Calculated properties

We ran r²SCAN on hexagonal Laves phase Os2Sc and found that its V/N is 16.5 A^3/atom.

When Rh is calculated with PBEsol, the V/N is 13.5 A^3/atom. Experiment gives it a volume of 13.75 Å³/atom (diffraction).

When GaI2InTe2 in #1 is calculated with HSE06+D3(BJ), the V/N is 34.9 A^3/atom.

We ran r²SCAN on Ag4Se in I4/m and found that its V/N is 18.3 A^3/atom.

We ran HSE06 on O5Sc2V in #1 and found that its V/N is 11.0 A^3/atom. In experiments on O5Sc2V (I-4), the volume is 11.08 Å³/atom (296 K, diffraction).

When Rb4CuAu3O8 in Cm (at 1 GPa) is calculated with PET-OMAD-S (machine-learned potential), the V/N is 20.1 A^3/atom.

When Mg2NiIn8 in P4/mmm is calculated with r²SCAN, the V/N is 22.8 A^3/atom.

When O8PbSi2Sn in #10 is calculated with BLYP, the V/N is 11.0 A^3/atom.